According to DFT-r2SCAN, Cu2ZrIn (space group Fm-3m) has a crystallographic density D_x of 8.49 g/cc, a formation energy with respect to competing phases of -30 meV atom⁻¹, a cohesion energy of 4.25 eV/atom and a density of states at the Fermi level of 0.32 per eV per atom.

In the lab, Na2NiO2 (Cmc21) shows a volume of 11.84 Å³/atom (diffraction). At the r2SCAN+rVV10 level, Na2NiO2 (space group Cmc2_1) (spin polarization neglected) shows an atomic volume of 11.5 A^3/atom.

At the DFT-PBE level, KNdPdO3 (space group C2/m) shows a crystallographic density D_x of 5.78 g/cc and a formation energy with respect to competing phases of 14 meV atom⁻¹.

At the DFT-PBEsol level, LaAl2Ge2 (space group P-3m1) (uniaxial strain ε = +1% along [0001]) shows a ρλ figure of merit for c-axis transport of 56.05 10⁻¹⁶ Ω m², an E_strain of 0.642 meV atom⁻¹ and a uniaxial tensile stress (negative in compression) of 0.813 GPa.

According to DFT-r2SCAN, HfVO3(AsO4) (space group R3) has a crystallographic density D_x of 3.86 g/cc and a cohesion energy of 5.87 eV/atom.

At the DFT-r2SCAN level, MnSn2F6 (space group Ccc2) shows an atomic volume of 15.3 A^3/atom.

At the r2SCAN+rVV10, from the optical spectrum level, TaNBr (space group Pmmn) shows an ω_p,intra of 3.82 eV.

According to r2SCAN+rVV10, ReAl6 (space group Cmcm) has an atomic volume of 15.9 A^3/atom.

At the DFT-r2SCAN level, TaWCo6 (space group P-6m2) shows an atomic volume of 11.4 A^3/atom.

At the r2SCAN, for the best-conducting or the mean polarisation level, AcTeSe (space group P4/nmm) (wavelength: 1064, thickness: 10) shows an energy of the first plasmon for the polarisation of highest conductivity or averaged over polarisations of 2.26 eV.

According to DFT-r2SCAN, SrAl2Ga2 (space group P-3m1) has an atomic volume of 24.0 A^3/atom.

At the PBE+D3(BJ) level, a two-dimensional crystal of bismuth telluride chloride (BiTeCl) (space group P6_3mc) (1 monolayer) shows a cleaving energy of 0.30 J m-2.

According to DFT (LDA), In4As3Sb (space group I-42m) has an atomic volume of 28.8 A^3/atom.

At the DFT-PBE level, Ni6Ga2Si (space group P-62m) shows a total magnetic moment per atom of 0.00 μB/atom.

In experiments on Ti3Al (P63/mmc), the volume is 16.72 Å³/atom (300 K, diffraction). According to DFT-PBEsol, trititanium aluminide (Ti3Al) (space group P6_3/mmc) has an atomic volume of 16.1 A^3/atom.

At the SevenNet-l3i5 (machine-learned potential) level, RbYS2 (space group R-3m) (+1.6% (0001) biaxial strain, out-of-plane dimension fixed) shows an E_strain of 4.425 meV atom⁻¹ and an average in-plane stress (σ_xx + σ_yy)/2 (tensile > 0) of 1.550 GPa.